Simulation summary

Task: estimate the HSE06@PBE result for Pb2SbTaO6 [R-3] (at 6 GPa).
Answer: calculated minimum direct energy gap 1.845 eV

Task: estimate the TASK result for ordered Mg0.5Cd0.5S0.5Se0.5 [P3m1, No. 156] (-1% (0001) biaxial strain).
Answer: calculated minimum direct energy gap 3.069 eV

As measured, GaS (3-layer polytype, R-3m) has a band gap of 2.55 eV (film, room-temperature photoluminescence).
Task: estimate the HSE06+D3 result for GaS [R-3m, No. 166] (+1.2% axial strain in the [11-20] direction).
Answer: calculated minimum direct energy gap 2.537 eV, m_h* (harmonic average over directions) 0.490 mₑ, total energy per atom referenced to zero strain 1.519 meV atom⁻¹ and uniaxial stress (+ tensile, − compressive) 1.459 GPa

Task: estimate the evGW0@r2SCAN result for CsSbN2 [Fd-3m] (at 2 GPa).
Answer: calculated minimum direct energy gap 2.057 eV

Task: estimate the SCAN+rVV10 result for RbAsS2 [Cc, No. 9].
Answer: calculated minimum direct energy gap 2.224 eV

Task: estimate the r²SCAN result for CsCuC2 [P42/mmc] (-0.75% uniaxial strain along [110]).
Answer: calculated minimum direct energy gap 1.809 eV

Q: What does HSE06 give for Pb2CdSnTe4 [R-3m, No. 166]?
A: The calculated minimum direct energy gap is 0.909 eV and the m_h* (harmonic average over directions) is 0.228 mₑ.

Q: What does MGGAC give for ordered BCl0.5Br2.5 [Pm, No. 6]?
A: The calculated minimum direct energy gap is 5.142 eV.

Q: What does mBJ give for PtGeO [Pca2_1, No. 29]?
A: The calculated minimum direct energy gap is 1.889 eV.

Task: estimate the PBEsol result for Al4CN2O [I-42m, No. 121].
Answer: calculated minimum direct energy gap 2.412 eV

Experimentally, WSSe (alloy, P63/mmc) has an optical gap of 1.77 eV (1 layer, micro-photoluminescence peak).
Task: estimate the HSE06+D3(BJ) result for WSSe [P3m1, No. 156].
Answer: calculated minimum direct energy gap 1.658 eV

Q: What does HSE06 give for Rb2CaF2I2 [I4/mmm]?
A: The calculated minimum direct energy gap is 5.216 eV.